Experimental results

| composition | volume of the unit cell [Å³], measured |
|---|---|
| CeSi2 (I41/amd, Z = 4) | 244.4 |
| MgB4O7 (Cmcm, Z = 4, single crystal, 293 K, single-crystal X-ray diffraction) | 363.4 |
| LaFeAsO (tetragonal, P4/nmm, Z = 2, 300 K) | 142.3 |
| CeTe2 (Cu2Sb type, P4/nmm, Z = 2) | 186.3 |
| Mg3Nd (β' fcc, Fm-3m, 16 atoms per cell, semicoherent plate precipitates in Mg alloy) | 398.7 |
| MgO (periclase, Fm-3m, 8 atoms per cell, fully sintered) | 74.09 |
| AlSbI6 (C2/m, Z = 4, diffraction) | 1377 |
| KSn (I41/acd, 64 atoms per cell, diffraction) | 2422 |
| TiAl3 (D0_22, I4/mmm, 8 atoms per cell) | 126.5 |
| C9H11NOS (P-1, 46 atoms per cell, 296 K, diffraction) | 467.1 |
| SmCu2Si2 (ThCr2Si2 type, I4/mmm, 10 atoms per cell, powder, 300 K, X-ray diffraction) | 161.2 |
| K4V5CdClO15 (P4, 26 atoms per cell, diffraction) | 441.2 |
| Pu3Si2 (tetragonal, P4/mbm, Z = 2) | 229 |
| BaCo2As2 (ThCr2Si2-type body-centred tetragonal, I4/mmm, Z = 2, diffraction) | 198.4 |
| BaNiO2 (Cmcm, 16 atoms per cell, diffraction) | 249.3 |
| Cs2HgSe2 (Pbam, 10 atoms per cell, single crystal, 100 K, single-crystal X-ray diffraction) | 398.3 |
| EuTe (NaCl type, Fm-3m, Z = 4) | 287.9 |
| AgMnF3 (cubic perovskite, Pm-3m, Z = 1) | 65.45 |
| CsAlSi2O6 (I41/acd, 160 atoms per cell, diffraction) | 2594 |
| ErAgSe2 (P212121, 16 atoms per cell, diffraction) | 396.6 |
| H7C5N3 (P212121, 60 atoms per cell, 120 K, diffraction) | 516.2 |
| Na4CoTeO6 (P2/c, 24 atoms per cell, 293 K, diffraction) | 279.6 |
| TaSbRu (F-43m, 12 atoms per cell, experimental value quoted from Evers et al.) | 230.9 |
| Cs4Mo21S25 (R-3c, hexagonal axes, 300 atoms per cell, diffraction) | 6440 |
| Y3Ga5O12 (Ia-3d, 160 atoms per cell) | 1849 |
| BaGa2B2O7 (Cmcm, Z = 4, diffraction) | 593.5 |
| TbNi4Au (MgSnCu4 type, F-43m, Z = 4, X-ray diffraction) | 357 |
| La (β, Fm-3m, 4 atoms per cell, 293 K) | 149.3 |
| AgTe3I (Pmna, Z = 4, diffraction) | 671.1 |
| Na2UP2O9 (Pna21, Z = 4, diffraction) | 751.4 |
| Tl2Ta2O6 (Fd-3m, Z = 8, X-ray diffraction) | 1211 |
| CaNiAsHO5 (P212121, Z = 4, diffraction) | 394.9 |